Simulation summary

compound & space group & experiment & functional & aggregate shear modulus [GPa] & polycrystalline Young's modulus E [GPa] & Poisson's ratio (polycrystalline average) & elastic stiffness c11 [GPa] & elastic stiffness c12 [GPa] & elastic stiffness c13 [GPa] \\
\hline
zircon-type erbium orthovanadate & - & C11 = 256.6 GPa (Brillouin scattering), C12 = 53 GPa (Brillouin scattering), C13 = 79 GPa (Brillouin scattering) & LAK & 55.2 & 147 & 0.336 & 266 & 60.4 & 97.0 \\
Tl2SeO4 & Pnma & - & r2SCAN & 7.29 & 19.9 & 0.364 & 36.8 & 18.4 & 15.7 \\
wolframite-type magnesium tungstate & P2/c, no. 13 & - & B3LYP & 59.9 & 157 & 0.312 & 224 & 88.1 & 94.5 \\
boron nitride (BN) & F4̄3m, no. 216 & shear modulus = 410 GPa (zincblende, ceramic, resonance ultrasound spectroscopy with micromechanics correction), Young's modulus = 850 GPa (cubic, polycrystal, bulk, 100 nm indent depth, nanoindentation), Poisson's ratio = 0.12 (cubic), C11 = 820 GPa, C12 = 190 GPa & HSEsol & 418 & 937 & 0.122 & 851 & 194 & 194 \\
zircon-type cerium vanadate & - & - & r²SCAN+D3 & 37.8 & 102 & 0.348 & 204 & 29.1 & 69.4 \\
Be₃Al₂Si₆O₁₈ beryl & - & shear modulus = 79.2 GPa (beryl, 298 K, Voigt-Reuss-Hill average), Poisson's ratio = 0.309 (beryl, single crystal, 298 K, sample of density 2.698 g/cm3, Hill average from single-crystal elastic constants, ultrasonic pulse), C11 = 278.1 GPa (beryl, single crystal, 298 K), C12 = 128.9 GPa (hexagonal, single crystal, 298 K), C13 = 118.5 GPa (hexagonal, single crystal, 298 K) & r²SCAN+D3 & 79.0 & 208 & 0.315 & 315 & 134 & 126 \\
rutile SnO2 & P42/mnm & shear modulus = 101.7 GPa, Young's modulus = 262 GPa (single crystal, Voigt-Reuss-Hill average of ultrasonic elastic constants), Poisson's ratio = 0.29 (298 K), C11 = 261.7 GPa (cassiterite (rutile structure), 298 K), C12 = 177.2 GPa (single crystal), C13 = 155.5 GPa (cassiterite (rutile structure), 298 K) & r²SCAN+rVV10 & 98.3 & 256 & 0.300 & 259 & 183 & 156 \\
B2 TiCo & Pm3̄m, no. 221 & shear modulus = 54 GPa, Young's modulus = 143 GPa, C11 = 203 GPa (rectangular parallelepiped resonance), C12 = 129 GPa (rectangular parallelepiped resonance) & r²SCANh & 106 & 259 & 0.223 & 286 & 91.1 & 91.1 \\
cubic cobalt(II,III) oxide & - & shear modulus = 83.7 GPa (polycrystal, 295 K, resonant ultrasound spectroscopy), Young's modulus = 219 GPa (polycrystal, 295 K, resonant ultrasound spectroscopy), Poisson's ratio = 0.308 (polycrystal, 295 K, resonant ultrasound spectroscopy) & PBE+U & 84.2 & 222 & 0.316 & 285 & 159 & 159 \\
LiH & Fm-3m & shear modulus = 36 GPa (isotropic average of measured elastic constants), Young's modulus = 79.3 GPa (polycrystal, 298 K, 7Li isotope, Voigt average of single-crystal constants, ultrasound), Poisson's ratio = 0.106 (isotropic average of measured elastic constants), C11 = 67.2 GPa (single crystal, 298 K, 7Li isotope, adiabatic), C12 = 14.9 GPa (298 K, adiabatic, 7Li isotope) & vdW-DF-cx & 41.9 & 89.2 & 0.0641 & 80.8 & 10.7 & 10.7 \\
Co₃Al₂Si₃O₁₂ & Ia3̄d, no. 230 & - & r²SCAN+rVV10 & 97.1 & 250 & 0.285 & 327 & 126 & 126 \\
rocksalt hafnium carbide & Fm3̄m, no. 225 & shear modulus = 195 GPa (room-temperature experiment of Brown et al. 1966), Young's modulus = 430 GPa, Poisson's ratio = 0.166 (NaCl type, 298 K, sample density 11.94 g/cm3, not fully dense), C11 = 500 GPa, C12 = 114 GPa (B1 NaCl, 298 K) & PBEsol & 191 & 456 & 0.195 & 540 & 104 & 104 \\
BaTiSi3O9 & P-6c2 & - & BEEF-vdW & 56.9 & 145 & 0.274 & 177 & 59.1 & 72.3 \\
spodumene (LiAlSi₂O₆) & - & shear modulus = 72 GPa (spodumene, single crystal, 298 K, isotropic aggregate value), Poisson's ratio = 0.26 (spodumene, isotropic Voigt-Reuss-Hill average from single-crystal elastic constants); LiAlSi2O6 (keatite type, P41212): Young's modulus = 118 GPa (ceramic) & r²SCAN+D3 & 87.4 & 220 & 0.257 & 235 & 100 & 109 \\
YbAgGe (ytterbium silver germanide) & P6̄2m, no. 189 & C11 = 61.8 GPa (ZrNiAl type, single crystal, 4.2 K, ultrasonic phase comparison) & AM05 & 38.3 & 98.7 & 0.288 & 118 & 48.1 & 64.3 \\
magnesium silicide (Mg₂Si) & Fm3̄m, no. 225 & shear modulus = 47.6 GPa (Voigt average from measured stiffnesses), Young's modulus = 110 GPa (resonant ultrasound), Poisson's ratio = 0.18, C11 = 121 GPa, C12 = 22 GPa (300 K) & r2SCAN & 51.1 & 119 & 0.160 & 128 & 23.3 & 23.3 \\
α-magnesium & - & shear modulus = 16.5 GPa (cast), Young's modulus = 45 GPa (hcp, 298 K), Poisson's ratio = 0.29 (isotropic), C11 = 59.3 GPa (single crystal), C12 = 26.2 GPa (hexagonal, single crystal, 293 K, ultrasonic), C13 = 21 GPa (hexagonal, single crystal, 298 K, adiabatic) & HSEsol & 21.0 & 53.3 & 0.268 & 63.2 & 27.3 & 22.5 \\
chalcopyrite cadmium silicon phosphide & - & - & vdW-DF2 & 36.7 & 91.9 & 0.253 & 100 & 40.9 & 47.4 \\
half-Heusler titanium nickel tin & - & shear modulus = 67.5 GPa (half-Heusler, isotropic polycrystal, printed as c44, RUS), Young's modulus = 171.6 GPa (half-Heusler, polycrystal, hot-pressed, RUS), Poisson's ratio = 0.271 (half-Heusler, polycrystal, RUS) & PBE & 68.0 & 173 & 0.269 & 220 & 76.9 & 76.9 \\
ytterbium phosphide (YbP) & Fm3̄m, no. 225 & C11 = 270.3 GPa (NaCl structure, single crystal, Brillouin scattering), C12 = 150.4 GPa (NaCl structure, single crystal, Brillouin scattering) & PBEsol & 43.8 & 109 & 0.250 & 191 & 14.0 & 14.0 \\
hexagonal lanthanum oxide & P3̄m1, no. 164 & - & BEEF-vdW & 36.7 & 99.0 & 0.350 & 190 & 112 & 74.9 \\
FeSi-type cobalt monosilicide & - & C11 = 345.3 GPa (single crystal, 300 K), C12 = 131.3 GPa (single crystal, 300 K) & PBE & 116 & 296 & 0.276 & 367 & 147 & 147 \\
C15 CaAl2 & Fd-3m & Young's modulus = 85.5 GPa (nanoindentation), C11 = 97 GPa & r²SCANh & 45.8 & 110 & 0.199 & 124 & 29.0 & 29.0 \\